First-principles data

Within r²SCAN, Ca<sub>2</sub>MnN<sub>3</sub> (#2) is found to have an energy separation to the next valence band of the same spin of 0.86 eV.
Within r2SCAN+rVV10 and r2SCAN, KPrSiS4 (P21) is found to have a 44 component of the elastic stiffness tensor in Voigt notation of 11.2 GPa, a 55 component of the elastic stiffness tensor in Voigt notation of 15.8 GPa, a 66 component of the elastic stiffness tensor in Voigt notation of 15.2 GPa, a 15 component of the elastic stiffness tensor in Voigt notation of -11.2 GPa, a 25 component of the elastic stiffness tensor in Voigt notation of 0.9 GPa and a 35 component of the elastic stiffness tensor in Voigt notation of 0.2 GPa.
Within r²SCAN, the (100) surface plane of Zn<sub>3</sub>BeS<sub>4</sub> (#215) (terminated by a half-occupied layer of Zn over 2 S) is found to have a theoretical energy gap at the surface of 3.39 eV.
Ba2Si5N8 (Pmn21) was studied in r²SCAN, where its upper limit of the energy barrier to polarisation reversal equals 270 meV atom⁻¹, its upper bound on the polar well depth equals 238 meV atom⁻¹, its intrinsic coercive field E<sub>c</sub> (upper bound) equals 97.7 MV/cm and its energy of the nonpolar reference structure relative to the polar phase equals 270 meV atom⁻¹.
Bi<sub>2</sub>Sn<sub>3</sub>Se<sub>6</sub> (#166) was studied in r2SCAN+rVV10, where its bulk modulus B<sub>0</sub> equals 41 GPa.
A Cl substitutional on O (Cl<sub>O</sub>) in prilocaine (C<sub>13</sub>H<sub>20</sub>N<sub>2</sub>O) (#2) (chemical potentials set by the host's decomposition products) was studied in r2SCAN+rVV10 with HSE06 band edges, where its formation energy in the +1 charge state with the Fermi level at the valence band maximum equals 1.62 eV, its formation energy in the 0 charge state with the Fermi level at the valence band maximum equals 3.27 eV and its formation energy in the -1 charge state with the Fermi level at the valence band maximum equals 6.55 eV.
Within r2SCAN+rVV10, Sn<sub>6</sub>AsTe<sub>3</sub>S<sub>2</sub> (#12) is found to have a volume per atom of 27.4 Å³/atom.
Within GGA-PBEsol, Y<sub>4</sub>SiO<sub>8</sub> (#12) (pressurized to 1.5 GPa) (remark: doubtful) is found to have a harmonic mean of the directional hole effective masses of 3.866 mₑ.
Within r²SCAN, cubic perovskite YRh<sub>3</sub>B is found to have an Y 4d partial density of states at the Fermi level per eV per Y atom of 0.066, a Rh 4d partial density of states at the Fermi level per eV per Rh atom of 0.93 and a B 2p partial density of states at the Fermi level per eV per B atom of 0.024.
Within r2SCAN+rVV10 shifted to the HSE06 gap, C<sub>13</sub>H<sub>18</sub>O<sub>2</sub> (#2) is found to have a static refractive index n(0) of 1.65, an ε<sub>∞</sub> of 2.71, a n at 589 nm of 1.67, a birefringence in the long-wavelength limit of 0.061, a 589 nm birefringence of 0.069 and an Abbe no. of 54.
CaGa<sub>2</sub>O(BO<sub>3</sub>)<sub>2</sub> (#155) was studied in r2SCAN shifted to the HSE06 gap, where its direct absorption onset at α = 1 μm⁻¹ equals 5.85 eV, its theoretical absorption onset energy minus bandgap equals 0.09 eV, its direct absorption onset at α = 10 μm⁻¹ equals 7.32 eV, its α at 589 nm (direct transitions only) equals 0.00 per μm and its η<sub>max</sub> of an ideal 0.5 μm thick solar cell (direct transitions only) equals 0.0 %.
Sr<sub>4</sub>GaNbO<sub>8</sub> (#14) was studied in r²SCAN, where its hull distance equals 0.0 meV atom⁻¹, its cohesive energy equals 5.79 eV per atom and its density ρ equals 5.13 g/cm^3.
Within r²SCAN, Sr2MnRh4As3 (P-4m2) is found to have a Sr 4d partial density of states at the Fermi level per eV per Sr atom of 0.34, a Mn 3d partial density of states at the Fermi level per eV per Mn atom of 0.19, a Rh 4d partial density of states at the Fermi level per eV per Rh atom of 0.53, an As 4s partial density of states at the Fermi level per eV per As atom of 0.022 and an As 4p partial density of states at the Fermi level per eV per As atom of 0.45.
KLiGa<sub>2</sub>Br<sub>8</sub> (#148) was studied in r2SCAN+rVV10, where its valence-band separation E<sub>v1</sub> − E<sub>v2</sub> equals 0.00 eV.
Within r²SCAN, Sc<sub>8</sub>As<sub>3</sub>P<sub>3</sub>S (#166) (remark: metallic, and in good metals electrons carry most of the heat) is found to have a Pugh's ductility index (B/G) of 1.45, a longitudinal acoustic velocity of 6.73 km s⁻¹, a shear sound velocity of 4.03 km s⁻¹, a Debye sound velocity v<sub>D</sub> of 4.46 km s⁻¹, a Debye temperature (Θ<sub>D</sub>) of 487 K and a minimal lattice thermal conductivity (k<sub>min</sub>) of 1.1 W/m-K.
Within r²SCAN, Ca<sub>2</sub>Pd<sub>4</sub>InGe<sub>3</sub> (#115) is found to have an interband part of Im ε(ω) at a photon energy of 0.5 eV of 93, an interband part of Im ε(ω) at a photon energy of 0.75 eV of 60, an interband part of Im ε(ω) at a photon energy of 1 eV of 28, an interband part of Im ε(ω) at a photon energy of 1.25 eV of 22, an interband part of Im ε(ω) at a photon energy of 1.5 eV of 18 and an interband part of Im ε(ω) at a photon energy of 2 eV of 12.
Within r²SCAN, PbGe<sub>7</sub>O<sub>16</sub> (#1) is found to have a heat of formation of -1.60 eV per atom.
the Ba(110)/BaSO<sub>4</sub>(001) interface was studied in r2SCAN+rVV10 with HSE06 band edges, where its φ<sub>Bn</sub> equals 1.84 eV.
Within r²SCAN, ZrFeSi (#129) is found to have a 11 component of the elastic stiffness tensor in Voigt notation of 218 GPa, a 12 component of the elastic stiffness tensor in Voigt notation of 144 GPa, a 13 component of the elastic stiffness tensor in Voigt notation of 83.5 GPa, a 33 component of the elastic stiffness tensor in Voigt notation of 268 GPa, a 44 component of the elastic stiffness tensor in Voigt notation of 92.7 GPa and a 66 component of the elastic stiffness tensor in Voigt notation of 157 GPa.
Within r²SCAN, K<sub>3</sub>MnO<sub>3</sub> (#14) (remark: without scattering by spins) is found to have an a-axis lattice thermal conductivity at 300 K (r2SCAN, phonon BTE) of 1.55 W/m-K, a b-axis lattice thermal conductivity at 300 K from the Boltzmann transport equation with r2SCAN of 1.38 W/m-K, a lattice thermal conductivity along [001] at 300 K obtained by solving the BTE with r2SCAN force constants of 1.87 W/m-K, a lattice contribution to the thermal conductivity at 300 K (directional average, single isotope per element, r2SCAN + BTE) of 1.63 W/m-K and a r2SCAN-BTE phonon thermal conductivity at 300 K, maximised over all directions of 2.14 W/m-K.
Within r2SCAN+rVV10, La6P3OS2 (C2/m) (remark: metallic, and in good metals electrons carry most of the heat) is found to have a Pugh's ductility index (B/G) of 1.78, a longitudinal acoustic velocity of 5.17 km s⁻¹, a shear sound velocity of 2.93 km s⁻¹, a Debye sound velocity v<sub>D</sub> of 3.26 km s⁻¹, a Debye temperature (Θ<sub>D</sub>) of 332 K and a minimal lattice thermal conductivity (k<sub>min</sub>) of 0.72 W/m-K.
tetradymite-type Sb<sub>2</sub>Te<sub>2</sub>Se was studied in BLYP (remark: it relaxed far from the starting structure), where its volume per atom equals 54.6 Å³/atom. Measurements on Sb2Te2Se (R-3m) find a volume of 30.32 Å³/atom (302 K, diffraction).
CuGeAsTe (#160) was studied in HSE, where its MFP below which phonons contribute 50% of κ<sub>lat</sub> at 300 K (HSE06, BTE) equals 60.1 nm and its 4ph share of the total scattering rate of heat-carrying phonons at 300 K (HSE06 phonon BTE) equals 12.1 %.
Zn<sub>4</sub>GeSiO<sub>8</sub> (#216) was studied in HSE, where its theoretical direct gap E<sub>g</sub>^dir equals 3.95 eV.